With r2SCAN+rVV10 with HSE06 band edges, we obtain for a B₆P(101̄1)/Cs₂HgO₂(001) junction a valence band lineup (B₆P measured from Cs₂HgO₂) of -1.43 eV and a conduction band lineup (B₆P measured from Cs₂HgO₂) of -1.64 eV. Calculations on La₃Sb₂Te (space group P3̄m1, no. 164) with SevenNet-0 (machine-learned potential) yield an elastic constant C44 of 34.89 GPa, a Poisson's ratio (Voigt–Reuss–Hill average) of 0.318, an aggregate compressional wave velocity VP of 3.639 km s⁻¹, a polycrystalline shear wave velocity of 1.879 km s⁻¹ and a Debye temperature from elastic constants of 191.7 K. With r2SCAN + spin-orbit coupling, we obtain for Cs2SnIBrCl2 (space group I4mm) a magnitude of the valence-band spin splitting of 0.00 meV, a k-linear spin-splitting coefficient of the valence band of 0.06 eV Å and a conduction band spin-splitting energy of 0.00 meV. Calculations on V₄S₅Te₃ (space group P3m1, no. 156) with DFT (LDA) (remark: doubtful: it includes the strain energy of another functional's geometry) yield a ΔEf of -0.7 eV atom⁻¹. With DFT-HSE06, we obtain for InB₃P₃As (space group Cm, no. 8) a calculated minimum direct energy gap of 0.891 eV. Calculations on La6Pt2C (space group P21/c) with DFT-r2SCAN yield a spin contribution to the total magnetic moment with SOC of 0.40 μB per formula unit. Calculations on Cr₂S₃ (space group R3̄c, no. 167) with DFT-HSE06 yield a calculated minimum direct energy gap of 1.106 eV and a maximum local spin moment of 2.835 μB. In experiments on Cr2S3 (R-3), the band gap is 0.98 eV (powder, UV-Vis absorption). In experiments on Cr2S3 (hexagonal), the ordered moment is 2.1 μB (for Cr, neutron diffraction). Calculations on CuMoO₄ (space group Cmcm, no. 63) with DFT-r2SCAN yield a total magnetic moment per atom of 0.0 μB per atom. Calculations on a neutral oxygen-site vacancy in Sr₂GdO₄ (space group Pbam, no. 55) (4g (0.23, 0.05, 0), oxygen-rich growth) with DFT-r2SCAN yield an E_f (unrelaxed) of 2.57 eV and a change in net magnetic moment of 2 μB. Calculations on CaCoCuSi₂ (space group I4̄m2, no. 119) with DFT-HSE06 (remark: doubtful: a missing or small moment may come from starting with too little spin, or none) yield a volume of 15 A^3/atom. Calculations on CsPa₂F₁₁ (space group Ibam, no. 72) with DFT-r2SCAN yield a 5p orbital population per Cs atom (occupied states) of 6.0, a normalized first moment of the occupied Cs 5p projected density of states about the VBM of -3.24 eV, a 6d orbital population per Pa atom (occupied states) of 1.2, a normalized first moment of the occupied Pa 6d projected density of states about the VBM of -2.33 eV, a 5f orbital population per Pa atom (occupied states) of 1.3 and a normalized first moment of the occupied Pa 5f projected density of states about the VBM of -1.32 eV. With DFT-r2SCAN, we obtain for FePd₂Pt₂ (space group I4/mmm, no. 139) (remark: metallic, and in good metals electrons carry most of the heat) a Pugh's ratio B/G of 2.89, a longitudinal speed of sound of 4.53 km s⁻¹, a vt of 2.20 km s⁻¹, a vm of 2.48 km s⁻¹, a Debye temperature (ΘD) of 302 K and a minimum phonon thermal conductivity of 0.83 W/(m·K). Calculations on Ca₂GeAs₂ (space group Cmc2₁, no. 36) with DFT-r2SCAN yield an electron effective mass me* along the a direction of 0.14 m0, an electron effective mass along [001] of 0.78 m0 and an electron effective mass along the b axis of 2.7 m0. Calculations on EuCu(CO3)2 (space group C2/c) with r2SCAN+U yield a europium 5d density of states at the Fermi energy per eV per europium atom of 0.032, a europium 4f density of states at the Fermi energy per eV per europium atom of 3.55, a copper 3d density of states at the Fermi energy per eV per copper atom of 2.12, a carbon 2p density of states at the Fermi energy per eV per carbon atom of 0.021 and an oxygen 2p density of states at the Fermi energy per eV per oxygen atom of 0.14. Calculations on ZrGaGe (space group Cmcm, no. 63) with DFT-r2SCAN yield an imaginary part of the dielectric constant due to interband transitions at 0.5 eV of 38, an imaginary part of the dielectric constant due to interband transitions at 0.75 eV of 27, an imaginary part of the dielectric constant due to interband transitions at 1 eV of 23, an imaginary part of the dielectric constant due to interband transitions at 1.25 eV of 19, an imaginary part of the dielectric constant due to interband transitions at 1.5 eV of 18 and an imaginary part of the dielectric constant due to interband transitions at 2 eV of 20. With r2SCAN with HSE06 band edges, we obtain for Sn₃Ta/a-SiO₂ (remark: a learned potential made the glass; doubtful) a p-type Schottky barrier of 4.884 eV.